Within PET-OMat-S+D3(BJ) (machine-learned potential), monoclinic Rb2Se5 (C2/m, No. 12) (remark: without LO-TO splitting) is found to have a maximum zone-center phonon frequency (no LO-TO splitting) of 238 cm-1. Within r2SCAN+rVV10, rhombohedral Na4La3YTe8 (R-3m, No. 166) is found to have a V/N of 33 Å^3/atom. HgTe (F-43m) (+1% uniaxial strain along [111]) was studied in HSEsol, where its V/N equals 34 Å^3/atom. When unstrained HgTe (F-43m) is measured, the volume is 33.50 Å³/atom (diffraction). anti-Ruddlesden–Popper Ca4Bi2O was studied in r2SCAN + spin-orbit coupling (remark: The undoped crystal's own electrons and holes change the coefficient by 10 μV/K or more up to 10¹⁸ per cm³ at 900 K, and the second set's often at heavier doping and lower temperature too. Those values hang on the gap, and on giving electrons and holes the same relaxation time. r2SCAN usually makes a gap too narrow. HSE06 gives these bands a gap of 0.87 eV), where its Sa (undoped, 300 K) equals -169 uV/K, its Sa (undoped, 600 K) equals -71 uV/K, its Sa (undoped, 900 K) equals -42 uV/K, its undoped c-axis Seebeck coefficient at room temperature equals 584 uV/K, its undoped c-axis Seebeck coefficient at 600 K equals 358 uV/K and its undoped c-axis Seebeck coefficient at 900 K equals 268 uV/K. Within r²SCAN, monoclinic PdV2O6 (C2/c, No. 15) (temp. 300 K) is found to have a lattice thermal conductivity along the a axis within a single 100 nm grain of 3.6 W/mK, an intragranular κ_lat along the b axis (grain size 100 nm) of 2.5 W/mK and a κL ∥ c (within one 100 nm grain) of 3.7 W/mK. Within r²SCAN, orthorhombic SrLa2Au3 (Cmmm, No. 65) is found to have a calculated band gap in the presence of spin-orbit coupling of 0.00 eV. orthorhombic CsLu7S11 (Cmce, No. 64) was studied in r²SCAN, where its cohesive energy per atom equals 5.64 eV per atom. Within PBEsol, a neutral Ta-on-Mo antisite defect (next to 6 Se) in trigonal Ta2Mo2Se5Te3 (P3m1, No. 156) (36 atoms/cell) (remark: doubtful) is found to have a total magnetization of the cell of 0.000 μ_B. Within r²SCAN, trigonal ZnTe (zinc telluride) (P3m1, No. 156) is found to have a frequency of the lowest Γ-point optical mode (negative values denote imaginary frequencies) of 17.70 cm-1. monolayer phosphorene on Ru(11-20) was studied in r2SCAN+rVV10 (remark: the sheet didn't stay whole), where its unrelaxed interfacial cleavage energy equals 6.34 J/m², its monolayer–substrate separation equals 1.49 Å and its work function Φ of the contact equals 4.43 eV. Within r²SCAN, triclinic KZn2(HPO4)(PO4) (P-1, No. 2) is found to have an E_hull of 0.0 meV/atom, a cohesive energy per atom of 4.69 eV per atom and a theoretical density of 3.00 g/cm3. Within r²SCAN, the 99Ru Mössbauer spectrum of Y5Ru3 (C2/m) is found to have an average isomer shift relative to Ru metal of 0.16 mm/s. tetragonal CoRhNbO6 (P4_2nm, No. 102) was studied in r2SCAN+U, where its main component Vzz of the EFG tensor at Co equals -1.63 ×10²¹ V/m², its Co-site field-gradient asymmetry parameter equals 0.29, its modulus of the cobalt nuclear quadrupole coupling e²Qq/h equals 16.5 MHz, its highest ν_NQR(Co) equals 3.51 MHz, its main component Vzz of the EFG tensor at Rh equals -9.19 ×10²¹ V/m² and its Rh-site field-gradient asymmetry parameter equals 0.37. monoclinic CuHgInTe3 (Cc, No. 9) (carriers: holes) was studied in HSE06 with spin-orbit coupling where it matters, averaged at 300 K, over all directions, where its average hole effective mass (HSE06) equals 0.38 m0. Within r²SCAN, orthorhombic Pt3Co3Al2 (Pmmm, No. 47) is found to have a theoretical density of 12.74 g/cm3, a mean distance to the closest neighbouring atom of 2.553 Å, an a-axis length of 3.757 Å, a unit-cell parameter b of 4.032 Å, a unit-cell parameter c of 7.023 Å and a ⟨dNN⟩ (Co site, 12-fold coordination) of 2.659 Å. Within r2SCAN+rVV10, orthorhombic Y3SbP (Pnma, No. 62) is found to have a ħω_p of 1.74 eV, a r.m.s. Fermi speed of 2.32 ×10⁵ m/s, a resistivity–mean free path product (ρλ) of 40.0 ×10⁻¹⁶ Ω m², a minimum plasma frequency of 1.23 eV, a ħω_p (max) of 2.18 eV and a resistivity–mean free path product along the best axis of 28.4 ×10⁻¹⁶ Ω m². rhombohedral ScInCO (R-3m, No. 166) was studied in LDA (remark: doubtful: it includes the strain energy of another functional's geometry), where its ΔEf equals -1.2 eV per atom. hexagonal ordered Si0.5Ge0.5 (P-6m2, No. 187) was studied in HSE06, where its calculated lowest direct bandgap equals 1.185 eV. Within RPA+ on r2SCAN's orbitals, interstitial Ta (Ta_i) diffusion in zinc-blende indium phosphide (+4 charge state, unpaired electrons: 1) (remark: r2SCAN's gap at that k-point is only 0.37 eV in one structure, and the RPA is unsure at small gaps) is found to have a 3D migration barrier of 1.91 eV. Within r2SCAN+rVV10 shifted to the HSE06 gap, C16H12N2 (P21/c) is found to have a refractive index at 589 nm in a direction 32° from the a axis of 1.61, a nb(589 nm) of 2.27 and a refractive index at 589 nm at 42° to the c axis of 2.70. Within PBEsol, cubic VMo3 (Fm-3m, No. 225) is found to have a net magnetization of 0.0 μB per atom. beta-ZrSi (Cmcm) was studied in MS2, where its density of states within about 0.2 eV of the Fermi energy equals 0.273 states/eV per atom and its mean Fermi speed equals 4.985 10⁵ m/s. tetragonal Ag2AuSiTe4 (I-42m, No. 121) was studied in r2SCAN+rVV10, where its interband ε2 averaged over 800–2500 nm equals 7.7. Within r²SCAN, tetragonal Mn2Co2NiPtGa2 (P-4m2, No. 115) is found to have a reflectance (λ = 450 nm) of 45 %, a reflectance (λ = 550 nm) of 50 %, a reflectance (λ = 633 nm) of 48 % and a reflectance (λ = 650 nm) of 46 %. Within r²SCAN, zinc-blende gallium nitride is found to have a most intense Raman peak of 546 cm-1, a percentage of the total Raman spectral area in the strongest line of 100, an absolute Raman efficiency of the dominant peak of 86 ×10⁻⁹ per cm per sr, a differential Raman cross section per unit volume summed over all lines of 86 ×10⁻⁹ per cm per sr and an average electronic contribution to the dielectric constant of 5.50. In experiments on GaN (F-43m), the electronic permittivity is 5.35 (zinc blende, single crystal, 300 K). W5Ta4 (C2/m) (on the lattice of W5Mo4) was studied in r2SCAN+D3(BJ)-ATM, where its density of states within about 0.2 eV of the Fermi energy equals 0.506 states/eV per atom. Within a dielectric-dependent hybrid + spin-orbit coupling, the PbHf0.25Ti0.75O3–PbZr0.25Ti0.75O3 heterointerface, pseudomorphic on PrScO3(001) (remark: this method failed a lab check: barrier for electrons) is found to have a conduction band offset of PbZr0.25Ti0.75O3 with respect to PbHf0.25Ti0.75O3 of -0.006 eV. Within HSE06 + spin-orbit coupling, monoclinic Ca2N2F (C2/c, No. 15) is found to have an intrinsic carrier concentration at room temperature of 3.1e+21 cm^-3, an intrinsic carrier concentration at 600 K of 3.1e+21 cm^-3 and an intrinsic carrier concentration at 900 K of 3.2e+21 cm^-3. Within r²SCAN, monoclinic Ag2Sc2NpS6 (C2/m, No. 12) is found to have a me* (DOS) of 8.2 m0, a conduction-band effective DOS at room temperature of 5.9e+20 cm^-3, a separation between the lowest conduction band and the next one of the same spin of 0.00 eV, a mh* of 1.4 m0, a hole DOS mass mdh of 1.8 m0 and an effective density of states for holes at room temperature of 6.2e+19 cm^-3. rhombohedral MgHgSeS (R3m, No. 160) was studied in HSE06 + spin-orbit coupling, where its S (undoped, τ ∝ 1/DOS, 600 K) equals -937 uV/K and its S (undoped, τ ∝ 1/DOS, 900 K) equals -629 uV/K. Mg2Al2Se5 (P-3m1) was studied in HSE06+D3, where its V/N equals 23 Å^3/atom. a monoclinic Cu(NH3)2Br(0 0 1) slab (C2/c, No. 15) (top layer H, then half a plane of Cu and NH, from the bulk band edges) was studied in HSE06, where its surface electron affinity (EA) equals 1.0 eV.